{"compound": "monoclinic As1 Ca3 P2 S3 Y3", "space_group": "#8", "method": "PET-MAD-S 1.6 (machine-learned potential)", "G_VRH [GPa]": 43.35, "Young's modulus (Voigt–Reuss–Hill average) [GPa]": 105.5, "maximum zone-centre vibrational frequency of the computational cell [1/cm]": 282.8, "mixing energy relative to CaYAsS and CaYPS in the R3m structure [meV per atom]": 0.068, "ν (Hill average)": 0.217, "vL (polycrystal) [km s⁻¹]": 5.770}
{"compound": "orthorhombic Al1 Ir1 Mo1 W1", "space_group": "#47", "method": "PET-OMat-S (machine-learned potential)", "G_VRH [GPa]": 95.28, "Young's modulus (Voigt–Reuss–Hill average) [GPa]": 253.0, "ν (Hill average)": 0.328, "vL (polycrystal) [km s⁻¹]": 5.205, "vt (polycrystal) [km s⁻¹]": 2.634, "Debye temperature from elastic constants [K]": 355.8}
{"compound": "cubic Ge1 Mn1 Rh1 Zr1", "space_group": "#216", "system": "using the TiMnRhGe cell parameters", "method": "PET-OMat-S+D3(BJ) (machine-learned potential)", "G_VRH [GPa]": 128.9, "Young's modulus (Voigt–Reuss–Hill average) [GPa]": 342.4, "stiffness matrix element C11 [GPa]": 518.5, "stiffness matrix element C12 [GPa]": 240.4, "stiffness matrix element C44 [GPa]": 122.5, "ν (Hill average)": 0.329}
{"compound": "tetragonal Co3 Si5 Ta1", "space_group": "#119", "method": "PET-OMat-S (machine-learned potential)", "G_VRH [GPa]": 58.45, "Young's modulus (Voigt–Reuss–Hill average) [GPa]": 157.8, "stiffness matrix element C11 [GPa]": 275.6, "stiffness matrix element C12 [GPa]": 115.0, "stiffness matrix element C13 [GPa]": 134.1, "stiffness matrix element C33 [GPa]": 256.3}
{"compound": "Zr5In2Cd", "space_group": "I4/mmm", "method": "PET-OMat-S (machine-learned potential)", "G_VRH [GPa]": 41.49, "Young's modulus (Voigt–Reuss–Hill average) [GPa]": 108.1, "stiffness matrix element C11 [GPa]": 127.2, "stiffness matrix element C12 [GPa]": 74.99, "stiffness matrix element C13 [GPa]": 71.49, "stiffness matrix element C33 [GPa]": 133.3}
{"compound": "orthorhombic Al6 As1 P5", "space_group": "#21", "method": "PET-OMat-S (machine-learned potential)", "G_VRH [GPa]": 45.68, "Young's modulus (Voigt–Reuss–Hill average) [GPa]": 115.1, "ν (Hill average)": 0.260, "Vickers hardness predicted by an empirical model [GPa]": 6.897}
{"compound": "hexagonal O6 Os2 Sr1", "space_group": "#193", "method": "N12", "G_VRH [GPa]": 34.69, "Young's modulus (Voigt–Reuss–Hill average) [GPa]": 93.56, "stiffness matrix element C11 [GPa]": 208.8, "stiffness matrix element C12 [GPa]": 133.8, "stiffness matrix element C13 [GPa]": 60.17, "stiffness matrix element C33 [GPa]": 104.1}
{"compound": "tetragonal Hg4 Se2 Te3 Zn1", "space_group": "#119", "method": "PET-MAD-S 1.6 (machine-learned potential)", "G_VRH [GPa]": 14.89, "Young's modulus (Voigt–Reuss–Hill average) [GPa]": 40.07, "stiffness matrix element C11 [GPa]": 66.98, "stiffness matrix element C12 [GPa]": 23.65, "stiffness matrix element C13 [GPa]": 37.92, "stiffness matrix element C33 [GPa]": 55.72}
{"compound": "Mo2AuSe4", "space_group": "Fd-3m", "system": "on the lattice of Cr2AuSe4", "method": "PET-OMat-S (machine-learned potential)", "G_VRH [GPa]": 11.43, "Young's modulus (Voigt–Reuss–Hill average) [GPa]": 32.66, "stiffness matrix element C11 [GPa]": 90.54, "stiffness matrix element C12 [GPa]": 69.93, "stiffness matrix element C44 [GPa]": 12.24, "ν (Hill average)": 0.429}
{"compound": "trigonal N2 Ta1 Zr1", "space_group": "#164", "method": "PET-OMAD-S (machine-learned potential)", "G_VRH [GPa]": 164.1, "Young's modulus (Voigt–Reuss–Hill average) [GPa]": 408.6, "stiffness matrix element C11 [GPa]": 441.1, "stiffness matrix element C12 [GPa]": 126.1, "stiffness matrix element C13 [GPa]": 183.4, "stiffness matrix element C33 [GPa]": 572.4}
{"compound": "tetragonal Ag2 Ga1 Si1 Sr1", "space_group": "#107", "method": "SevenNet-0 (machine-learned potential)", "G_VRH [GPa]": 18.84, "Young's modulus (Voigt–Reuss–Hill average) [GPa]": 50.90, "stiffness matrix element C11 [GPa]": 79.26, "stiffness matrix element C12 [GPa]": 33.64, "stiffness matrix element C13 [GPa]": 52.62, "stiffness matrix element C33 [GPa]": 84.74}
{"compound": "hexagonal magnesium nitride", "space_group": "#194", "method": "DFT-r2SCAN", "G_VRH [GPa]": 80.90, "Young's modulus (Voigt–Reuss–Hill average) [GPa]": 197.9, "stiffness matrix element C11 [GPa]": 227.4, "stiffness matrix element C12 [GPa]": 96.54, "stiffness matrix element C13 [GPa]": 50.69}
{"compound": "tetragonal Ag1 Be1 O4 V1", "space_group": "#82", "method": "PET-OMat-S (machine-learned potential)", "G_VRH [GPa]": 28.71, "Young's modulus (Voigt–Reuss–Hill average) [GPa]": 75.36, "stiffness matrix element C11 [GPa]": 110.8, "stiffness matrix element C12 [GPa]": 44.62, "stiffness matrix element C13 [GPa]": 49.67, "stiffness matrix element C33 [GPa]": 94.56}
{"compound": "orthorhombic Cd4 Mg1 Te5", "space_group": "#44", "method": "PET-MAD-S 1.6 (machine-learned potential)", "G_VRH [GPa]": 10.52, "Young's modulus (Voigt–Reuss–Hill average) [GPa]": 28.85, "ν (Hill average)": 0.370, "vL (polycrystal) [km s⁻¹]": 3.107, "vt (polycrystal) [km s⁻¹]": 1.410, "Debye temperature from elastic constants [K]": 144.8}
{"compound": "rhombohedral Ba1 Cu1 Ga2", "space_group": "#166", "method": "PET-OMat-S (machine-learned potential)", "G_VRH [GPa]": 22.79, "Young's modulus (Voigt–Reuss–Hill average) [GPa]": 58.04, "stiffness matrix element C11 [GPa]": 85.69, "stiffness matrix element C12 [GPa]": 31.40, "stiffness matrix element C13 [GPa]": 22.57, "stiffness matrix element C33 [GPa]": 65.06}
{"compound": "TiPt2Al5", "space_group": "I4/mmm", "method": "EAM (force field)", "remark": "doubtful: it relaxed to a cell whose proportions differ from the given one's by over 8%", "G_VRH [GPa]": 38.23, "Young's modulus (Voigt–Reuss–Hill average) [GPa]": 104.2, "stiffness matrix element C11 [GPa]": 186.7, "stiffness matrix element C12 [GPa]": 128.2, "stiffness matrix element C13 [GPa]": 106.6, "stiffness matrix element C33 [GPa]": 129.4}
{"compound": "Lu2Mn3NiSi4", "space_group": "C222", "method": "DFT-r2SCAN", "remark": "doubtful", "G_VRH [GPa]": 76.37, "Young's modulus (Voigt–Reuss–Hill average) [GPa]": 190.9, "ν (Hill average)": 0.250, "vL (polycrystal) [km s⁻¹]": 5.513, "vt (polycrystal) [km s⁻¹]": 3.183, "Debye temperature from elastic constants [K]": 425.6}
{"compound": "tetragonal Co1 Hf5 Os4", "space_group": "#123", "method": "MACE-MPA-0 (machine-learned potential)", "G_VRH [GPa]": 97.51, "Young's modulus (Voigt–Reuss–Hill average) [GPa]": 253.3, "stiffness matrix element C11 [GPa]": 355.0, "stiffness matrix element C12 [GPa]": 145.8, "stiffness matrix element C13 [GPa]": 143.4, "stiffness matrix element C33 [GPa]": 319.1}
{"compound": "hexagonal C2 Mo1 Ta1", "space_group": "#187", "system": "superlattice, 1/1 stacking", "method": "MACE-MPA-0 (machine-learned potential)", "G_VRH [GPa]": 112.9, "Young's modulus (Voigt–Reuss–Hill average) [GPa]": 306.9, "stiffness matrix element C11 [GPa]": 539.5, "stiffness matrix element C12 [GPa]": 235.5, "stiffness matrix element C13 [GPa]": 260.6, "stiffness matrix element C33 [GPa]": 686.9}
{"compound": "Be3Zn3Se5Te", "space_group": "P3m1", "method": "PET-OMAD-S (machine-learned potential)", "G_VRH [GPa]": 32.98, "Young's modulus (Voigt–Reuss–Hill average) [GPa]": 84.67, "stiffness matrix element C11 [GPa]": 105.5, "stiffness matrix element C12 [GPa]": 44.92, "stiffness matrix element C13 [GPa]": 36.18, "stiffness matrix element C33 [GPa]": 144.8}
{"compound": "anatase titanium dioxide", "space_group": "#141", "method": "DFT-PBEsol", "G_VRH [GPa]": 57.98, "Young's modulus (Voigt–Reuss–Hill average) [GPa]": 158.0, "stiffness matrix element C11 [GPa]": 356.9, "stiffness matrix element C12 [GPa]": 155.8, "stiffness matrix element C13 [GPa]": 149.5, "stiffness matrix element C33 [GPa]": 194.0, "experimental value": "TiO2 (P42/mnm): shear modulus 111.6 GPa (Hill average of measured elastic constants); TiO2 (phase not stated): Young's modulus 290 GPa (ceramic)"}
{"compound": "tetragonal N2 O1 Zr2", "space_group": "#139", "method": "SevenNet-0+D3(BJ) (machine-learned potential)", "G_VRH [GPa]": 24.50, "Young's modulus (Voigt–Reuss–Hill average) [GPa]": 69.22, "stiffness matrix element C11 [GPa]": 140.7, "stiffness matrix element C12 [GPa]": 110.2, "stiffness matrix element C13 [GPa]": 124.0, "stiffness matrix element C33 [GPa]": 252.5}
{"compound": "monoclinic K3 Si1 Te3", "space_group": "#12", "method": "DFT-PBEsol", "G_VRH [GPa]": 9.11, "Young's modulus (Voigt–Reuss–Hill average) [GPa]": 22.85, "ν (Hill average)": 0.255, "vL (polycrystal) [km s⁻¹]": 2.836, "vt (polycrystal) [km s⁻¹]": 1.627}
{"compound": "trigonal C5 Nb6 P1", "space_group": "#162", "method": "SevenNet-0 (machine-learned potential)", "G_VRH [GPa]": 39.73, "Young's modulus (Voigt–Reuss–Hill average) [GPa]": 112.7, "stiffness matrix element C11 [GPa]": 296.7, "stiffness matrix element C12 [GPa]": 217.0, "stiffness matrix element C13 [GPa]": 170.8, "stiffness matrix element C33 [GPa]": 346.6}